First-principles data

Experiment gives Fe2LiF6 (P42nm) a volume of 11.34 Å³/atom (diffraction). With r2SCAN+U, we obtain for Fe₂LiF₆ (P2₁, #4) a volume of 11.3 Å³ per atom.
As measured, unstrained ZnTe (zincblende, F-43m) has a hole mass of 0.65 m_e. Calculations on ZnTe (F4̄3m, #216) (+3% uniaxial strain along [111], other dimensions held) with DFT-PBE yield a hole mass (harmonic mean over directions) of 0.189 m_e.
Calculations on PdPtGeSi (Pmn21) (2 + 2 superlattice) with revPBE (remark: doubtful: it includes the strain energy of another functional's geometry) yield a formation energy of -0.50 eV per atom.
With r2SCAN+rVV10, we obtain for SnICl (Pnma, #62) a formation energy of -0.85 eV per atom.